Q: What does PBEsol+DMFT give for ScTi2InC in #123?
A: The electronic heat capacity coefficient γ is 9.535 mJ/(mol K²).

Task: estimate the PBEsol+DMFT result for Mo3Rh in #223 (-0.75% (110) biaxial strain).
Answer: electronic heat capacity coefficient γ 12.816 mJ/(mol K²)

Q: What does DFT (r2SCAN) give for nickel-tantalum metallic glass (57 at.% Ni and 43 at.% Ta) (remark: a learned potential made the glass)?
A: The vibrational entropy at 300 K is 4.19 k_B per atom and the zero-point energy is 30.3 meV/atom.

Q: What does r2SCAN+rVV10 give for AsTe in #2?
A: The isochoric heat capacity (50 K) is 24.6 J/(mol K), the isochoric heat capacity (100 K) is 37.6 J/(mol K), the isochoric heat capacity (200 K) is 46.0 J/(mol K), the isochoric heat capacity (298 K) is 48.0 J/(mol K), the isochoric heat capacity (600 K) is 49.4 J/(mol K) and the isochoric heat capacity (1000 K) is 49.8 J/(mol K).

Q: What does r2SCAN with the coupling to phonons give for iridium ditelluride in #164?
A: The Sommerfeld coefficient γ in r2SCAN is 8.32 mJ/(mol K²).
Experiment gives IrTe2 (C2/m) a Sommerfeld coefficient of 1.8 mJ/(mol K²) (at low temperatures, from the heat capacity, on a polycrystal).

Task: estimate the PBEsol+DMFT result for C54 titanium digermanide (TiGe2).
Answer: electronic heat capacity coefficient γ 2.865 mJ/(mol K²)

Task: estimate the DFT (r2SCAN) result for MgRh2Pt8 in C2/m.
Answer: energy above hull 31 meV/atom, cohesive energy 5.50 eV/atom, states at Fermi level 1.24 per eV per atom, unenhanced Sommerfeld coefficient 32.1 mJ/(mol K²), density 18.04 g/cm³ and formation energy with spin-orbit coupling -0.220 eV/atom

Task: estimate the r2SCAN+U result for MgCoSiO4 in #62.
Answer: vibrational entropy (50 K) 2.8 J/(mol K), vibrational entropy (100 K) 18.9 J/(mol K), vibrational entropy (200 K) 63.7 J/(mol K), vibrational entropy (298 K) 105.7 J/(mol K), vibrational entropy (600 K) 203.7 J/(mol K) and vibrational entropy (1000 K) 287.0 J/(mol K)

Q: What does DFT (r2SCAN) give for LaMg10Ag2 in #69?
A: The energy above hull is 9 meV/atom, the cohesive energy is 2.19 eV/atom, the states at Fermi level is 0.49 per eV per atom, the unenhanced Sommerfeld coefficient is 14.9 mJ/(mol K²) and the density is 3.37 g/cm³.

Q: What does PET-MAD, harmonic, on a structure that the potential relaxed and DFT didn't give for Ir4Ge3 in #11?
A: The ratio of the lowest phonon gap's upper edge to its lower (1 if there is no gap) by a learned potential is 1.1, the zero-point energy by a learned potential is 27.4 meV per atom and the vibrational entropy at 298 K by a learned potential is 256.2 J/(mol K).

Task: estimate the r2SCAN+rVV10 result for Ag2ZnSnTe3S in #8.
Answer: isochoric heat capacity (50 K) 95.2 J/(mol K), isochoric heat capacity (100 K) 150.4 J/(mol K), isochoric heat capacity (200 K) 183.2 J/(mol K), isochoric heat capacity (298 K) 192.0 J/(mol K), isochoric heat capacity (600 K) 197.6 J/(mol K) and isochoric heat capacity (1000 K) 199.2 J/(mol K)

Task: estimate the PBEsol+DMFT result for TiMoCo3Pt3 in #115 (biaxially strained by -2.25% in the (001) plane, cell otherwise fixed).
Answer: electronic heat capacity coefficient γ 47.024 mJ/(mol K²)

Q: What does DFT (r2SCAN) give for MgNi6Zn5 in Immm?
A: The energy above hull is 16 meV/atom, the cohesive energy is 3.31 eV/atom, the states at Fermi level is 0.28 per eV per atom, the unenhanced Sommerfeld coefficient is 7.8 mJ/(mol K²) and the density is 8.22 g/cm³.

Task: estimate the a learned potential, harmonic, at constant volume, without any electrons' part, on a structure that the potential relaxed and DFT didn't result for Na3Cu2NbO6 in #12.
Answer: harmonic heat capacity at 298 K by a learned potential 241 J/(mol K)

Task: estimate the r2SCAN+rVV10 result for EuAu2Cl8 in #97.
Answer: energy above hull 5 meV/atom, cohesive energy 3.03 eV/atom, states at Fermi level 0.55 per eV per atom, unenhanced Sommerfeld coefficient 14.3 mJ/(mol K²), density 4.90 g/cm³ and formation energy with spin-orbit coupling -1.174 eV/atom

Task: estimate the DFT (PBEsol) result for ScTi in #51.
Answer: mean linear thermal expansion coefficient at 300 K 7.846 10⁻⁶/K, mean Grüneisen parameter at 300 K 0.897, heat capacity at constant pressure at 300 K 49.08 J/(mol K) and entropy at 298.15 K 64.18 J/(mol K)

Q: What does DFT (r2SCAN) give for MgTi2O2(PO4)2 in #14?
A: The vibrational entropy (50 K) is 8 J/(mol K), the vibrational entropy (100 K) is 42 J/(mol K), the vibrational entropy (200 K) is 134 J/(mol K), the vibrational entropy (298 K) is 220 J/(mol K), the vibrational entropy (600 K) is 422 J/(mol K) and the vibrational entropy (1000 K) is 596 J/(mol K).

Q: What does DFT (r2SCAN) give for CaIrSn in #189?
A: The energy above hull is 42 meV/atom, the cohesive energy is 4.76 eV/atom, the states at Fermi level is 0.48 per eV per atom, the unenhanced Sommerfeld coefficient is 3.42 mJ/(mol K²), the density is 9.08 g/cm³ and the formation energy with spin-orbit coupling is -0.575 eV/atom.

Task: estimate the PBEsol+DMFT result for ZrFeH in Pmma.
Answer: electronic heat capacity coefficient γ 14.898 mJ/(mol K²)

Task: estimate the r2SCAN+rVV10 result for amorphous Si95B5 oxynitride with 59% N (remark: a learned potential made the glass).
Answer: vibrational entropy at 300 K 1.29 k_B per atom and zero-point energy 111 meV/atom

Q: What does DFT (r2SCAN) give for BaCdPF in #129?
A: The isochoric heat capacity (50 K) is 34.0 J/(mol K), the isochoric heat capacity (100 K) is 65.2 J/(mol K), the isochoric heat capacity (200 K) is 88.0 J/(mol K), the isochoric heat capacity (298 K) is 94.0 J/(mol K), the isochoric heat capacity (600 K) is 98.4 J/(mol K) and the isochoric heat capacity (1000 K) is 99.2 J/(mol K).

Task: estimate the DFT (r2SCAN) result for Mg3Ir3Ga2B in #189.
Answer: energy above hull 97 meV/atom, cohesive energy 4.73 eV/atom, states at Fermi level 0.35 per eV per atom, unenhanced Sommerfeld coefficient 7.38 mJ/(mol K²), density 10.55 g/cm³ and formation energy with spin-orbit coupling -0.450 eV/atom

Q: What does DFT (r2SCAN) give for Cr5Ge3 in #140?
A: The volume at 300 K is 14.98 Å³/atom, the density at 300 K is 6.62 g/cm³, the static bulk modulus is 81 GPa, the bulk modulus at 0 K is 80 GPa, the bulk modulus at 300 K is 77 GPa and the heat capacity at constant pressure at 300 K is 196.8 J/(mol K).

Task: estimate the DFT (r2SCAN) result for Al2S2Te in #109.
Answer: lowest optical phonon at the zone centre (negative if imaginary) 59.65 cm⁻¹, mean linear thermal expansion coefficient at 300 K 7.978 10⁻⁶/K, mean Grüneisen parameter at 300 K 0.541, heat capacity at constant pressure at 300 K 108.20 J/(mol K) and entropy at 298.15 K 140.35 J/(mol K)

Q: What does DFT (r2SCAN) give for Li3Zn2 in #166?
A: The energy above hull is 1 meV/atom, the cohesive energy is 1.70 eV/atom, the states at Fermi level is 0.33 per eV per atom, the unenhanced Sommerfeld coefficient is 3.85 mJ/(mol K²) and the density is 3.37 g/cm³.

Q: What does DFT (r2SCAN) give for Zr2Al4C5 in R-3m?
A: The energy above hull is 29 meV/atom, the cohesive energy is 6.31 eV/atom, the states at Fermi level is 0.17 per eV per atom, the unenhanced Sommerfeld coefficient is 4.5 mJ/(mol K²) and the density is 4.40 g/cm³.

Q: What does DFT (r2SCAN) give for Sc2Fe5GeB2 in #127?
A: The energy above hull is 227 meV/atom, the cohesive energy is 4.99 eV/atom, the states at Fermi level is 0.47 per eV per atom, the unenhanced Sommerfeld coefficient is 11.1 mJ/(mol K²) and the density is 6.52 g/cm³.

Q: What does DFT (r2SCAN) give for Zr5Ta in #8?
A: The energy above hull is 109 meV/atom, the cohesive energy is 5.96 eV/atom, the states at Fermi level is 0.97 per eV per atom, the unenhanced Sommerfeld coefficient is 13.68 mJ/(mol K²), the density is 7.90 g/cm³ and the formation energy with spin-orbit coupling is 0.106 eV/atom.

Task: estimate the DFT (r2SCAN) result for Lu3Pd5 in #63.
Answer: energy above hull 0.0 meV/atom, cohesive energy 5.16 eV/atom, states at Fermi level 0.31 per eV per atom, unenhanced Sommerfeld coefficient 5.92 mJ/(mol K²) and density 11.85 g/cm³

Q: What does DFT (r2SCAN) give for K3Hg4 in #71?
A: The energy above hull is 14 meV/atom, the cohesive energy is 0.90 eV/atom, the states at Fermi level is 0.50 per eV per atom, the unenhanced Sommerfeld coefficient is 8.33 mJ/(mol K²), the density is 5.97 g/cm³ and the formation energy with spin-orbit coupling is -0.291 eV/atom.

Task: estimate the r2SCAN+U result for BaV10O15 in #64.
Answer: isochoric heat capacity (50 K) 42 J/(mol K), isochoric heat capacity (100 K) 153 J/(mol K), isochoric heat capacity (200 K) 372 J/(mol K), isochoric heat capacity (298 K) 489 J/(mol K), isochoric heat capacity (600 K) 601 J/(mol K) and isochoric heat capacity (1000 K) 632 J/(mol K)

Q: What does r2SCAN+U give for La2CuRhO6 in #11?
A: The energy above hull is 1 meV/atom, the states at Fermi level is 0.19 per eV per atom, the unenhanced Sommerfeld coefficient is 4.5 mJ/(mol K²) and the density is 7.24 g/cm³.